1. lithium disulfide in I4/mmm: rSCAN calculated bandgap 1.69 eV
2. Nb₃K₃Si₂O₁₃ in P6̄2c: r2SCAN meta-GGA average volume of potassium atoms by Bader partitioning 18.2 Å³, average volume of niobium atoms by Bader partitioning 8.9 Å³, average volume of silicon atoms by Bader partitioning 2.7 Å³, average volume of oxygen atoms by Bader partitioning 15.0 Å³
3. Hg₃AgSbO₆ in R3̄c: r2SCAN meta-GGA shear elastic modulus 24.4 GPa, Young's modulus E 63.2 GPa, negative ratio of transverse to axial strain 0.29, density 9.08 g/cm³, K 50.7 GPa, universal anisotropy 0.26
4. Sc₂Sr₂O₅ in Pbam: r2SCAN meta-GGA lattice contribution to the thermal conductivity at 300 K, maximized over direction (Boltzmann equation, r2SCAN functional) 2.70 W/(m K)
5. AlGa₇P₈ in F4̄3m, P-on-Al antisite: HSE06 hybrid DFT transition level ε(2+/+) measured from the VBM 1.13 eV, transition level ε(2+/+) measured down from the CBM 1.14 eV, transition level ε(+/0) measured from the VBM 1.41 eV, transition level ε(+/0) measured down from the CBM 0.86 eV, transition level ε(0/-) measured from the VBM 2.00 eV, transition level ε(0/-) measured down from the CBM 0.26 eV
6. crystalline Ni₃Pt/ZrO₂: r2SCAN with HSE06 band edges (remark: a learned potential made the glass; doubtful) barrier height ΦBp 3.312 eV
7. AlFeSr₂O₅ in Cmc2₁: r2SCAN+U shifted to the HSE06 gap n∞ 1.90, electronic dielectric constant 3.60, index of refraction n for 589 nm light 1.94, Δn (long-wavelength limit) 0.084, birefringence Δn at 589 nm 0.101, V-number 25
8. BNGS in P321: r2SCAN shifted to the HSE06 gap photon energy hν at the 1 per micron onset of direct absorption 5.31 eV, calculated energy difference ΔE (absorption onset minus band gap) 0.10 eV, photon energy hν at the 10 per micron onset of direct absorption 5.32 eV, α_dir(589 nm) 0.00 per μm, ideal PCE at 0.5 μm absorber thickness (direct transitions only) 0.0 %
9. Fe₃Ta in Fm3̄m: DFT (PBEsol) bulk modulus B0 240 GPa
10. Fe7Al12 in P-1, (100) surface: DFT (PBEsol) workfunction 4.22 eV
11. NpNi₂K₂Se₄ in C2/m: r2SCAN meta-GGA electronic density of states N(EF) with SO coupling 0.35 per eV per atom
12. AgSr₃SbO₆ in R3̄c: r2SCAN meta-GGA vibrational free energy at 50 K 51 meV per atom, vibrational free energy at 100 K 48 meV per atom, vibrational free energy at 200 K 34 meV per atom, vibrational free energy at 298 K 11 meV per atom, vibrational free energy at 600 K -97 meV per atom, vibrational free energy at 1000 K -297 meV per atom
13. Ba2RhO4 in I4/mmm, (110) surface, ending in half a plane of O over Ba2RhO2: r2SCAN meta-GGA average surface stress (fxx + fyy)/2 (positive in tension) 0.4 N/m
14. GaInZnTe₄ in I4̄: perturbation theory (r2SCAN) electronic relative permittivity εel provided to AMSET 9.0
15. C₈H₁₀N₁₄O₄ in P1̄: r2SCAN+rVV10 average volume of carbon atoms by Bader partitioning 7.9 Å³, average volume of hydrogen atoms by Bader partitioning 3.7 Å³, average volume of oxygen atoms by Bader partitioning 16.3 Å³, average volume of nitrogen atoms by Bader partitioning 12.4 Å³
16. CuRh₆Mg₅ in Immm, (001) facet, 13.0 Å thin film: HSE06 hybrid DFT average DOS within approximately ±0.2 eV of the Fermi level 0.583 states/eV per atom
17. Cs2PbMnCl6 in Fm-3m: r2SCAN+U+rVV10 abs(CQ) for Cl 17.4 MHz, max. NQR freq. (Cl) 8.72 MHz
18. rhombohedral Sb₂Te₂Se (0001) on rhombohedral Al₂O₃ (0001): r2SCAN+rVV10 separation work 0.42 J m-2, shortest nearest-neighbour distance across the interface 3.00 Å, dipole potential step across the interface -0.67 eV
19. Ce₄Li₃O₄S₄ in I4̄2m, (116) facet: r2SCAN meta-GGA (remark: may be polar) E_surf 0.81 J m-2
20. AlAgCu₂Sc₄ in R3̄m: r2SCAN meta-GGA volume-normalized absorption cross section of a small nanosphere in water (400–700 nm) 21 μm²/μm³, volume-normalized absorption cross section of a small nanosphere in water (700–1350 nm) 9.5 μm²/μm³
21. Ta2WZrC4 in Cmmm: r2SCAN meta-GGA volume per atom 11.3 Å³/atom
22. Nb₄TaC₄ in I4/m: r2SCAN meta-GGA elastic stiffness constant C16 28.3 GPa
23. tetragonal La₂O₂Te (101) on tetragonal YPO₄ (100): r2SCAN+rVV10 separation work 0.688 J m-2, shortest nearest-neighbour distance across the interface 2.16 Å, dipole potential step across the interface -1.50 eV
24. MgPtAl in P-62m: r2SCAN meta-GGA volume-normalized absorption cross section of a small nanosphere in water (400–700 nm) 17 μm²/μm³, volume-normalized absorption cross section of a small nanosphere in water (700–1350 nm) 3.3 μm²/μm³
25. NiAs-type BiRh in P6₃/mmc: r2SCAN meta-GGA average DOS within approximately ±0.2 eV of the Fermi level 0.575 states/eV per atom, average electron speed at the Fermi level 6.791 10⁵ m/s
26. Sr2PdSnO6 in P21/c: r2SCAN meta-GGA Bader partial charge averaged over Sr sites 1.63 e, Bader partial charge averaged over Pd sites 1.52 e, Bader partial charge averaged over Sn sites 2.55 e, Bader partial charge averaged over O sites -1.22 e
27. CoRb₂O₃ in Cmce: r2SCAN+U hole eff. mass (a direction) 17 m_e
28. Ca2MgRuO6 in C2/m: r2SCAN meta-GGA mean Ru spin magnetic moment including the spin polarization it induces 1.98 μB
29. RhKSe₂ in P3̄m1: PET-OMat-S (machine-learned potential) elastic stiffness coefficient c44 24.14 GPa, Poisson's ratio (Hill) 0.267, longitudinal wave velocity of the polycrystalline aggregate 4.135 km/s, transverse sound velocity vt of the polycrystalline aggregate 2.333 km/s, Debye temperature derived from elastic moduli 269.0 K
30. PtNi in P6̄m2: r2SCAN meta-GGA on-site magnetic moment m_Ni 0.95 μB, on-site magnetic moment m_Pt 0.32 μB; vs experiment: Ni0.5Pt0.5 (alloy, Fm-3m): ordered moment = 0.28 μB (for Ni, magnetic diffuse neutron scattering), ordered moment = 0.17 μB (for Pt, magnetic diffuse neutron scattering)
31. iron fluorosulfate in C2/c: r2SCAN+U maximum phonon frequency 1246 cm^-1, ωLO,max at Γ 1242 cm^-1, first moment of the normalized phonon density of states 473 cm^-1, Debye temperature from the mean lattice vibrational frequency 908 K, width of the largest phonon bandgap 385 cm^-1, zero-point energy (ZPE) 88.0 meV per atom
32. cubic perovskite MoBaO₃: r2SCAN meta-GGA heat of formation -2.65 eV/atom; vs experiment: formation enthalpy = -1227 kJ/mol (at 298 K, by bomb calorimetry and emf)